Calculated properties

According to r2SCAN, AlPdPtMg(110) [No. 216] (4.4 Å film) has a density of states within about 0.2 eV of the Fermi energy of 0.435 states/eV per atom.

According to r²SCAN+rVV10, P63/mmc Ti(0001) on 6H SiC(10-10) has a minimum distance across the interface d_min of 2.24 angstrom and an interface dipole of 0.123 eV.

According to r²SCAN+rVV10, ScSb2S4Br [No. 12] has a minimum Sb–S interatomic distance of 2.47 angstrom, a minimum Sc–S interatomic distance of 2.51 angstrom and a minimum Sc–Br interatomic distance of 2.74 angstrom.

According to r²SCAN+rVV10, cubic CoAl (110)/hexagonal CdSe (11-20) has a minimum distance across the interface d_min of 2.35 angstrom and an interface dipole of 0.33 eV.

According to r²SCAN+U, Cs4UCl7 [C2/m] has a μ0M of 0.073 T.

According to r2SCAN, PtPd4Co [No. 12] has a K0 of 193 GPa.

At the r2SCAN level, HfNpCe2N6 [No. 14] shows a hole effective mass at 17° from the normal to the ab plane of 45 m₀.

At the r²SCAN+rVV10, against HSE06's band edges level, the Ni_i defect in As2Se2S [No. 12] shows a donor depth below Ec of 0.66 eV and a depth of the deepest CTL from the closest band edge of 0.45 eV.

According to HSE06, the V_P defect in lithium hexathiohypodiphosphate [No. 164] (site 2d at 1/3 2/3 0.82) (remark: further charges may be stable) has a (+/−) level relative to the valence band maximum of 2.20 eV and a (+/−) level's depth below the conduction band minimum of 1.52 eV.

At the r²SCAN+U shifted to the HSE06 gap level, Pd3CoO6 [No. 65] shows a calculated onset–gap separation (E_onset − E_gap) of 0.13 eV, a direct absorption onset at α = 10 μm⁻¹ of 1.88 eV, an α_direct at λ = 589 nm of 12 per μm and an ideal solar cell efficiency η (thickness L = 0.5 μm, direct absorption) of 28.9 %.

According to r2SCAN, BaMg8Zn4 [I4/mmm] has a worst-axis ρ0λ of 23.4 ×10⁻¹⁶ Ω m².

At the r2SCAN level, Sn4Pd9La2 [No. 164] shows an average volume per atom of 20.0 A^3/atom.

At the r²SCAN+rVV10 level, cotunnite-type barium hydride shows an average volume per atom of 18.1 A^3/atom. Experimentally, BaH2 (Pnma) has a volume of 18.54 Å³/atom (diffraction).

According to r²SCAN+U, FeGeMoO6 [No. 102] has an avg. Bader charge (Fe) of 1.98 e, an avg. Bader charge (Ge) of 2.57 e, an avg. Bader charge (Mo) of 2.71 e and an avg. Bader charge (O) of -1.21 e.

According to r²SCAN+rVV10, Pm-3m Sc3InN(111) on 6H SiC(0001)B (remark: this method failed a lab check: work of separation) has an interface separation energy of 4.65 J/m2.

According to r²SCAN with HSE06 band edges, the K_Ba defect in double perovskite MoZnBa2O6 has a ZPL of the conduction-band-to-defect transition (initial charge state 0) of 2.94 eV, a relaxation energy for electron capture in charge state 0 of 1.20 eV, an avg. phonon energy (e⁻ capture at q = 0) of 45 meV, a lower bound to the Huang-Rhys S factor for electron capture at a centre in charge state 0 of 26.4, a classical electron capture barrier for charge state 0 of 0.63 eV and a PL peak position for radiative electron capture by the 0 charge state of 1.74 eV.

According to optB86b-vdW, beta-sodium disulfide has an E_f of -0.92 eV/atom. Experimentally, it has a formation enthalpy of -398 kJ/mol (powder, 298.15 K, experimental value quoted from the National Bureau of Standards tables).

At the r2SCAN level, Al4W [No. 8] shows a total DOS at the Fermi energy calculated with SOC of 0.31 per eV per atom and a cohesive energy per atom with spin-orbit coupling (SOC) of 4.54 eV/atom.

According to r2SCAN, L21 ZnCo2Ge has an average Bader volume of Co of 11.3 Å^3, an average Bader volume of Zn of 10.2 Å^3 and an average Bader volume of Ge of 13.2 Å^3.

According to r2SCAN, La5Mg6Sr(100) [No. 71] (8.3 Å film) has a calculated energy gap of 0.00 eV.

According to LDA, MgCd2Zn3Te6 [Pmm2] (remark: doubtful: it includes the strain energy of another functional's geometry) has an E_f of -0.33 eV/atom.

According to r²SCAN+rVV10, amorphous B47N41C7H5 at 2.951 g/cm³ (remark: a learned potential made the glass) has a mean Born effective charge of boron of 2.01 e, a mean Born effective charge of carbon of -0.94 e, a mean Born effective charge of hydrogen of -0.08 e and a mean Born effective charge of nitrogen of -2.17 e.

According to r2SCAN, In3PdRh2Mg3 [No. 189] has a K0 of 102 GPa.

At the r2SCAN level, NaY3F10 [Fm-3m] shows a formation energy relative to the convex hull of 44 meV per atom, a cohesive energy of 5.83 eV/atom and a crystal density of 4.21 g/cm3.

According to r²SCAN+U, MnRhIrO6 [P-31c] has an absolute value of the nuclear quadrupole coupling constant of oxygen of 4.74 MHz and a highest zero-field quadrupole resonance frequency of the O nuclei of 1.41 MHz.

According to r2SCAN, In4RuBa [No. 51] has a L* value of 78, an a* value of 0.00, a CIE b* of 3 and a C* (CIELAB color) of 3.

At the r2SCAN level, Al3AuCa3Si2(10-11) [No. 189] (Ca termination above Al) shows a workfunction of 2.79 eV.

At the r2SCAN level, SrNi2Rh [R-3m] shows a slope of ln(magnetic moment) vs. ln(volume) of 8.26 and a bulk modulus under hydrostatic loading of 74.2 GPa.

At the r2SCAN level, the (312) surface of Nb6AlSb [Pm-3] shows a surface energy γ of 2.12 J/m2.

According to r²SCAN+U, wolframite-type iron(III) niobate (at 300 K) has a third- to second-order force ratio F3/F2 in percent at classical thermal displacements of 14, a four-phonon share of heat-carrying phonon scattering in per cent of 4 and a coherence contribution to lattice thermal conductivity in percent of 7.

At the r2SCAN level, In2CuAgS4(101) [No. 82] (S termination above In, from the bulk band edges) shows a surface ionization potential (IP) of 5.58 eV.

At the r²SCAN+rVV10 level, amorphous Hf56Si26La18 oxide (remark: a learned potential made the glass) shows a κ_min (Cahill-Pohl, 300 K) of 0.85 W/m·K, a high-temperature minimum thermal conductivity (Cahill model) of 0.94 W/m·K, a longitudinal acoustic velocity of 4.65 km/s and a vT of 2.40 km/s.